Calculated properties

diamminenickel(II) chloride (Ni(NH₃)₂Cl₂) (space group #8) was studied in HSE06+D3, where its largest atomic magnetic moment equals 1.62 μB, its net magnetization equals 0.00 T and its magnetic energy difference ΔE = E_other − E_FM (lowest-energy other order) equals -41 meV per magnetic atom. Within r2SCAN, N2 Sr1 Zn2 (space group #164) is found to have a ρ of 6.10 g/cc, a decomposition energy ΔE_d (compound minus competing phases) of -24 meV atom⁻¹ and an energy of cohesion of 3.29 eV atom⁻¹. ZrN (B1) at N richness 0.5 was studied in PBE (five facets), where its percentage of {100} facets equals 98.2 %, its work function (mean) equals 2.40 eV, its facet-to-facet variation in work function equals 543 meV and its mean surface stress ⟨f⟩ equals 3.48 N/m. cubic copper diselenide was studied in PBE, where its E_f equals -0.09 eV atom⁻¹. Measurements on CuSe2 (phase not stated) find a formation enthalpy of -10.3 kcal/mol (298 K). Within PBE, HfZr3N4 (space group I4/mmm) is found to have a volume per atom of 12.0 A^3/atom. Within PET-OMAD-S (machine-learned potential), CdHgSeTe (space group R3m) is found to have an E_f of -0.31 eV atom⁻¹. Sc4C3 (space group R-3m) was studied in LDA, where its lowest optical phonon frequency at Γ (imaginary shown as negative) equals 99.85 1/cm. zinc-blende ZnS (space group F-43m) (+2% biaxial strain in the (001) plane, other dimensions held) was studied in PBE, where its energy relative to the unstrained structure equals 6.486 meV atom⁻¹ and its average in-plane stress (σ_xx + σ_yy)/2 (tensile > 0) equals 2.847 GPa. Br1 I1 Zr1 (space group #166) was studied in r2SCAN+rVV10, where its ρ equals 5.93 g/cc, its decomposition energy ΔE_d (compound minus competing phases) equals 39 meV atom⁻¹ and its energy of cohesion equals 4.21 eV atom⁻¹. Within LDA, a two-dimensional structure of lead bromide (PbBr₂) (space group #64) (3-layer) is found to have a cleaving energy of 0.15 J/m². Cs2 P7 Rb1 (space group #8) was studied in HSE06, where its calculated E_g^dir equals 2.96 eV. CrB-type ZrAl (space group #63) was studied in r2SCAN, where its electrical resistivity of a square nanowire 8 nm wide at 300 K (r2SCAN) equals 23.7 μΩ·cm. Ca1 Sn6 U1 (space group #225) was studied in PBE, where its magnetic moment equals 0.00 μB per atom. Sr2BiNbO6 (space group R3) was studied in r2SCAN, at 0 K, by one route, where its P_s equals 75.1 μC cm⁻². C1 In1 Mg3 (space group #221) was studied in r2SCAN, where its lowest optical phonon frequency at Γ (imaginary shown as negative) equals 135.1 1/cm, its λ equals 0.339 and its average distance an electron travels between collisions at 300 K equals 13.36 nm. Nb2 Os1 Tc1 (space group #225) was studied in r2SCAN, where its volume per atom equals 16.0 A^3/atom. Within PBE, B2 Co1 Ni2 Y1 (space group #65) is found to have a volume per atom of 11.1 A^3/atom. NaCuV2O6 (space group R3) was studied in the RPA on the volume (on PBEsol's orbitals), where its RPA equilibrium volume equals 10.35 A^3/atom. Within r2SCAN, Fe1 Te2 Zr6 (space group #189) is found to have a ρ of 7.41 g/cc, a decomposition energy ΔE_d (compound minus competing phases) of -4 meV atom⁻¹, an energy of cohesion of 5.36 eV atom⁻¹ and a N(E_F) of 0.68 per eV per atom. Within r2SCAN+rVV10, K₂MgMo₂O₈·2H₂O (space group #2) is found to have a magnetic moment of 0.00 μB per atom. D022 MoAl₃ was studied in PET-MAD-S 1.6 (machine-learned potential), where its lowest optical phonon frequency at Γ (imaginary shown as negative) equals 195.4 1/cm. Within PET-OMAD-S (machine-learned potential), rock-salt HfN (space group Fm-3m) (at 3 GPa) is found to have a Hill shear modulus of 160.7 GPa, a polycrystalline Young's modulus (Hill) of 400.7 GPa, a C11 of 602.3 GPa, a C12 of 94.69 GPa, a C44 of 117.3 GPa and a Hill-averaged Poisson ratio of 0.247. When HfN (Fm-3m) at ambient pressure is measured, the shear modulus is 141 GPa (isotropic average), the Young's modulus is 420 GPa (ceramic, 298 K, 5% porosity) and the C44 is 150 GPa (295 K, neutron scattering). When HfN (cubic, Fm-3m) at ambient pressure is measured, the Poisson's ratio is 0.25. When HfN (rock salt, Fm-3m) at ambient pressure is measured, the C11 is 679 GPa and the C12 is 119 GPa. Within r2SCAN, Ca1 In2 (space group #194) is found to have a volume per atom of 27.0 A^3/atom. Within r2SCAN, potassium chromite (KCrO₂) (space group #122) is found to have a largest atomic magnetic moment of 2.33 μB, a net magnetization of 0.58 T and a magnetic energy difference ΔE = E_other − E_FM (lowest-energy other order) of 39 meV per magnetic atom. Within HSE06, Cr1 Li2 O3 (space group #71) is found to have a largest atomic magnetic moment of 1.72 μB, a net magnetization of 0.48 T and a magnetic energy difference ΔE = E_other − E_FM (lowest-energy other order) of 231 meV per magnetic atom. Within PBE, ordered Si₀.₂₅Ge₀.₇₅O₂ (space group #71) is found to have a calculated VBM–CBM gap of 2.06 eV. Within r2SCAN+U, Cr2TiO5 (space group P-1) is found to have a largest atomic magnetic moment of 2.42 μB, a net magnetization of 0.00 T and a magnetic energy difference ΔE = E_other − E_FM (lowest-energy other order) of -14 meV per magnetic atom. Cl7 K3 (space group #12) was studied in r2SCAN, where its volume per atom equals 32.5 A^3/atom. Within PBEsol+DMFT at 600 K, manganese selenide (MnSe) (space group #129) (double counting: following, kelvin: 600) is found to have a relative DMFT spectral weight of the magnetic ions at the poorer gap edge (taken as 0 for no gap or a gap set by a wide band) of 0.0 %. Mg3 S2 (space group #155) was studied in PET-OMat-S (machine-learned potential), where its E_f equals -0.66 eV atom⁻¹. Li3 Pb2 Sr1 (space group #191) was studied in PBEsol, where its E_f equals -0.34 eV atom⁻¹. Be1 Li1 Sb1 (space group #186) was studied in an optimally tuned hybrid (PBE-based, with a spin-orbit correction), where its calculated direct–fundamental bandgap difference (optimally tuned hybrid functional) equals 0.42 eV.